Computed values

GaAsO3 in Cm; r²SCAN; cell volume per atom 12.5 Å³/atom
Mn2PtCu in I-4m2; r²SCAN; cell volume per atom 13.8 Å³/atom
YGa3O6 (yttrium gallium oxide) in C2/c; r²SCAN; cell volume per atom 11.5 Å³/atom
BaGeO3 in R-3, biaxially strained by +1% in the (11-20) plane; rigid-ion Morse (force field); cell volume per atom 14.2 Å³/atom
La-Pd-Ag compound La2Pd15Ag2 in R-3m; r²SCAN; cell volume per atom 17.4 Å³/atom
Zr4C2O in C2/m; r²SCAN; cell volume per atom 14.5 Å³/atom
Zr-Co-Ru-Al compound ZrCoRuAl in F-43m; r²SCAN; cell volume per atom 14.5 Å³/atom
RbCuScS3 (rubidium copper scandium sulfide) in Cmcm; r²SCAN; cell volume per atom 23.0 Å³/atom
InPS in P213; r²SCAN; cell volume per atom 21.4 Å³/atom
ZrRu6Si5 (zirconium ruthenium silicide) in Cmmm; PET-OMat-S (machine-learned potential); cell volume per atom 13.4 Å³/atom
γ′-Co4N, under uniaxial strain of +2% in the [111] direction; GGA-PBEsol; cell volume per atom 10.0 Å³/atom
Mn3Ta2O8 (manganese tantalum oxide) in I41/a; r²SCAN+U; cell volume per atom 12.0 Å³/atom; vs measured: volume = 11.81 Å³/atom (100 K, diffraction)
Bi7Se11 (bismuth selenide) in R-3m; r²SCAN+rVV10; cell volume per atom 29.1 Å³/atom
Ba3Rh2IrO9 (barium rhodium iridium oxide) in R-3m; r²SCAN; cell volume per atom 13.9 Å³/atom
BeCdSn2SbAs3 in Cm, -3.6% biaxial strain in the (001) plane; SG4; cell volume per atom 25.1 Å³/atom
Cu2GeTe3 in Imm2, under uniaxial strain of -1.5% in the [001] direction; HISS; cell volume per atom 26.6 Å³/atom